First-principles data

## triclinic Hf2ON2 (space group P1, No. 1)
HSE06 results
theoretical smallest valence-to-conduction band separation at the same k-point: 3.17 eV
theoretical energy gap including spin-orbit interaction: 3.02 eV
theoretical E_g^dir (with SOC): 3.17 eV

## monoclinic Rh2TiS4 (space group C2/m, No. 12)
HSE06 results
theoretical smallest valence-to-conduction band separation at the same k-point: 0.89 eV

## tetragonal TlInGa2Br8 (space group I-4m2, No. 119)
HSE06 results
theoretical smallest valence-to-conduction band separation at the same k-point: 3.38 eV
theoretical energy gap including spin-orbit interaction: 3.19 eV
theoretical E_g^dir (with SOC): 3.22 eV

## monoclinic C12H14O4S (space group P2_1, No. 4)
r2SCAN+rVV10 results
theoretical smallest valence-to-conduction band separation at the same k-point: 4.61 eV

## HfTiO4 (space group P21212)
HSE06 results
theoretical smallest valence-to-conduction band separation at the same k-point: 4.38 eV
crystallographic density D_x: 7.19 g/cm3
decomposition energy ΔE_d (compound minus competing phases): 56 meV per atom
measured: HfTiO4 (Pbcn): density = 7.21 g/cm³

## tetragonal CuCdF4 (space group I4/mcm, No. 140)
HSE06 results
theoretical smallest valence-to-conduction band separation at the same k-point: 5.49 eV

## orthorhombic AgBi2SbS5 (space group Cmc2_1, No. 36)
HSE06 results
theoretical smallest valence-to-conduction band separation at the same k-point: 1.08 eV
theoretical energy gap including spin-orbit interaction: 0.78 eV
theoretical E_g^dir (with SOC): 0.87 eV

## monoclinic vanadia (space group Cc, No. 9)
HSE06 results
theoretical smallest valence-to-conduction band separation at the same k-point: 3.20 eV
theoretical energy gap including spin-orbit interaction: 2.98 eV
measured: V2O5 (Pmmn): smallest direct gap = 2.3 eV (powder, diffuse reflectance), band gap = 2.1 eV